Calculated properties

h-boron nitride (space group P63/mmc), +2.4% shear strain between [11-20] and [0001] by r²SCAN+rVV10 (remark: doubtful: differences from other cells or methods may come from unequal k-meshes, smearings or other settings; without LO-TO splitting) → highest phonon wavenumber at q = 0 (without LO–TO splitting) 1371 cm^-1; vs experiment: unstrained BN (hexagonal, P63/mmc): highest zone-centre phonon 1370 cm⁻¹ (Lorentz oscillator parameters from literature infrared data)
orthorhombic Ta5W6Mo (space group Immm) by r²SCAN → (ρλ)_max (worst transport axis) 9.03 ×10⁻¹⁶ Ω m²
monoclinic CdGePAs (space group Cc), (010) surface, 16.5 Å film by N12 → surface ionization potential (IP) 4.88 eV
monoclinic K2CdP2O7 (space group C2/c) by r²SCAN → 3p orbital population per K atom (occupied states) 6.0, band center ε_3p − E_VBM of occupied K states -11.31 eV, 4d orbital population per Cd atom (occupied states) 10, band center ε_4d − E_VBM of occupied Cd states -5.79 eV, 3p orbital population per P atom (occupied states) 1.1, band center ε_3p − E_VBM of occupied P states -4.89 eV
monoclinic Zr2TaTe6 (space group C2/m) by r²SCAN+rVV10 → calculated energy gap 0.00 eV
ZnPt3O7 (space group R-3), (0001) surface by r²SCAN → surface ionization potential (IP) 6.72 eV
triclinic Ba2Cu2FeF12 (space group P-1) by r²SCAN+U → effective mass of electrons 16.00 m_e
orthorhombic Y2Cu2O5 (space group Pnma) by r²SCAN+U → volume per atom 13.8 Å³ per atom; vs experiment: volume 13.77 Å³/atom (diffraction)
ScBi4SbTe9 (space group Cm) by SevenNet-l3i5+D3(BJ) (machine-learned potential) → volume per atom 32.5 Å³ per atom
Rh4Pt3Sn (space group C2/m) by r²SCAN → volume per atom 15.0 Å³ per atom
trigonal HoCrTeO6 (space group P-31c), at 600 K by r²SCAN+U → upper cut-off frequency enclosing 50% of the integrated spectral thermal conductivity κ(ω) for 100 nm grains 86 cm^-1, upper cut-off frequency enclosing 90% of the integrated spectral thermal conductivity κ(ω) for 100 nm grains 323 cm^-1
BaAl2GeO6 (space group C2/c) by r²SCAN → average Bader volume per Ba atom 24.1 Å³, average Bader volume per Al atom 3.6 Å³, average Bader volume per Ge atom 7.5 Å³, average Bader volume per O atom 17.0 Å³
tetragonal FrKTl2Cl8 (space group I-4) by r²SCAN+rVV10 → heat of formation -1.41 eV atom⁻¹
fcc samarium by r²SCAN (remark: 4f moments left out) → net spin moment 0.00 μB per atom
Cu3PSe4 (space group I-42m), interstitial Li, in the growth that favours it most by r²SCAN with HSE06 band edges (remark: further charges may be stable) → formation energy at the VBM for charge state +1 0.78 eV
tetragonal SrCaAu2 (space group P4/mmm) by r²SCAN → (ρλ)_max (worst transport axis) 11.0 ×10⁻¹⁶ Ω m²
hexagonal Ti5GaGe3 (space group P63/mcm) by r²SCAN → volume per atom 15.6 Å³ per atom
In6AlN6Sb (space group R3m) by GGA-PBEsol → ρ 6.554 g/cm3, avg. NN distance rNN 2.148 angstrom, a 3.424 angstrom, unit cell dimension c 68.98 angstrom, mean N-site bond distance (CN = 4) 2.115 angstrom
tetragonal Ra4Fe2S4I5 (space group I4/m) by r²SCAN+rVV10 → calculated energy gap 1.36 eV
pyrochlore In2Ru2O7 by r²SCAN → Ru–O nearest-neighbor distance 1.97 angstrom, In–O nearest-neighbor distance 2.16 angstrom
rhombohedral Tb2SnI2 (space group R-3m) by r²SCAN+rVV10 → 5p orbital population per I atom (occupied states) 5.3, band center ε_5p − E_VBM of occupied I states -3.98 eV
trigonal BaPtSeO6 (space group P312) by HSE06 → calculated minimum direct band gap 3.86 eV, bandgap calculated with spin–orbit coupling (SOC) 3.61 eV, calculated direct gap Eg,dir with spin-orbit coupling included 3.61 eV
cubic Ca3Zn3Te2O12 (space group Ia-3d), zinc vacancy defect (VZn), in the growth that favours it most by r²SCAN with HSE06 band edges → energy of defect formation with the Fermi level at the gap centre 3.14 eV
C22H12N2O2S (space group P-1), at 1 GPa by AK13 (remark: doubtful) → orientationally averaged effective hole mass (harmonic average) 7.614 m_e
cubic LiMnIrH6 (space group F-43m) by r²SCAN → density-of-states mass of conduction electrons 1.3 m_e, conduction band effective density of states Nc at 300 K 3.6e+19 cm⁻³, energy of the next same-spin conduction band above the lowest conduction band 0.00 eV, effective mass of holes 3.5 m_e, mh* (DOS) 9.8 m_e, effective density of states in the valence band at 300 K 7.7e+20 cm⁻³
Au4Hf2Se5S (space group Pm) by PET-OMat-S (machine-learned potential) → volume per atom 25.9 Å³ per atom
amorphous Ti/Si-doped Ta2O5 (17 cation % Ti and 5 cation % Si) by r²SCAN+rVV10 (remark: a learned potential made the glass; this method failed its lab check; its conductivities tend to be low) → thermal conductivity (Allen-Feldman, 300 K) 0.698 W/mK, thermal diffusivity coefficient at 300 K 0.316 mm²/s
tetragonal ZrIn3 (space group I4/mmm) by r²SCAN → heat of formation -0.33 eV atom⁻¹
orthorhombic Bi2Se2S (space group Immm) by r²SCAN+rVV10 → linear pressure coefficient of Eg -99.5 meV/GPa, calculated hydrostatic deformation potential of the gap (dE_g/dlnV) 3.02 eV, calculated logarithmic volume derivative of the minimum direct bandgap 2.30 eV, B 30.3 GPa
Tl2PbMnCl8 (space group P2/m) by r²SCAN+U+rVV10 → heat of formation -1.13 eV atom⁻¹
monoclinic C13H10N2O4 (space group P21) by r²SCAN+rVV10 → mh* (∥ b) 3.1 m_e, m*h,a 5.7 m_e
monoclinic Cs3LaTm2Se6 (space group C2/m) by HSE06 (remark: 4f levels left out) → calculated minimum direct band gap 3.08 eV